NiTe2 (P63mc) was studied in r2SCAN+rVV10, where its energy above the convex hull equals 10 meV/atom, its E_coh equals 3.54 eV atom⁻¹, its DOS at EF equals 0.52 per eV per atom, its unenhanced Sommerfeld coefficient γ equals 3.69 mJ/(mol K²), its ρ_calc equals 7.44 g/cc and its spin-orbit-corrected formation energy per atom equals -0.235 eV atom⁻¹. In experiments on NiTe2 (P-3m1), the Sommerfeld coefficient is 4.59 mJ/(mol K²) (from the low-temperature heat capacity, on a single crystal) and the formation enthalpy is -21 kcal/mol (298 K). In experiments on NiTe2 (melonite, P-3m1), the density is 7.575 g/cm³ (X-ray density).
W2VS3Se3 (Cm) (-1.5% biaxial strain in the (100) plane) was studied in PBEsol+DMFT, where its electronic specific-heat coefficient γ equals 12.852 mJ/(mol K²).
Within r2SCAN+U, CaLaNiFeO₆ (Pc) is found to have a CV at 50 K of 26 J/(mol K), a CV at 100 K of 82 J/(mol K), a CV at 200 K of 165 J/(mol K), a CV at 298 K of 203 J/(mol K), a CV at 600 K of 236 J/(mol K) and a CV at 1000 K of 244 J/(mol K).
Within r²SCAN, CuSn with Zn on 3 of 10 Cu sites and Pb on 2 of 10 Sn sites (remark: it fails the test of stability) is found to have a relative volume change upon formation from the pure elements of -1.70 %, a formation enthalpy ΔHf of 0.00285 eV/atom and an E(compound) − E(competing phases) of 0.060 eV/atom.
La₂MgIr₄Sb₃ (P4̄m2) was studied in r²SCAN, where its energy above the convex hull equals 39 meV/atom, its E_coh equals 5.33 eV atom⁻¹, its DOS at EF equals 0.41 per eV per atom, its unenhanced Sommerfeld coefficient γ equals 9.6 mJ/(mol K²), its ρ_calc equals 11.23 g/cc and its spin-orbit-corrected formation energy per atom equals -0.741 eV atom⁻¹.
Ta₂WMoP₄ (P6̄m2) was studied in PBEsol+DMFT, where its electronic specific-heat coefficient γ equals 8.808 mJ/(mol K²).
La₃Fe₂Si₂N₃ (I4/mmm) was studied in r²SCAN, where its energy above the convex hull equals 0.0 meV/atom, its E_coh equals 5.61 eV atom⁻¹, its DOS at EF equals 0.24 per eV per atom, its unenhanced Sommerfeld coefficient γ equals 5.7 mJ/(mol K²) and its ρ_calc equals 6.42 g/cc.
Cu₅Ga₂Al (I4/mmm) was studied in r²SCAN, where its energy above the convex hull equals 62 meV/atom, its E_coh equals 3.70 eV atom⁻¹, its DOS at EF equals 0.21 per eV per atom, its unenhanced Sommerfeld coefficient γ equals 3.84 mJ/(mol K²) and its ρ_calc equals 7.97 g/cc.
Within PBEsol+DMFT, HfZr₂MoN₄ (Pmmm) is found to have an electronic specific-heat coefficient γ of 7.896 mJ/(mol K²).
Within r²SCAN, ScRuB₄ (Pbam) is found to have an energy above the convex hull of 25 meV/atom, an E_coh of 6.53 eV atom⁻¹, a DOS at EF of 0.16 per eV per atom, an unenhanced Sommerfeld coefficient γ of 2.22 mJ/(mol K²) and a ρ_calc of 5.57 g/cc.
MgAg6Al2 (P42/mnm) was studied in r²SCAN, where its energy above the convex hull equals 31 meV/atom, its E_coh equals 2.98 eV atom⁻¹, its DOS at EF equals 0.25 per eV per atom, its unenhanced Sommerfeld coefficient γ equals 5.40 mJ/(mol K²) and its ρ_calc equals 7.96 g/cc.
rock-salt BaO (Fm-3m) was studied in LDA, where its mean linear thermal expansivity at 300 K equals 12.48 10⁻⁶/K, its Gruneisen gamma at 300 K equals 1.691, its heat capacity at 300 K under constant pressure equals 47.70 J/(mol K) and its S_298.15 equals 70.60 J/(mol K). Experiment gives it a linear thermal expansion coefficient of 17.8 10⁻⁶/K (cubic), a Grüneisen parameter of 1.56, a heat capacity of 47.78 J/(mol K) and a standard entropy of 70.2 J/(mol K) (298 K).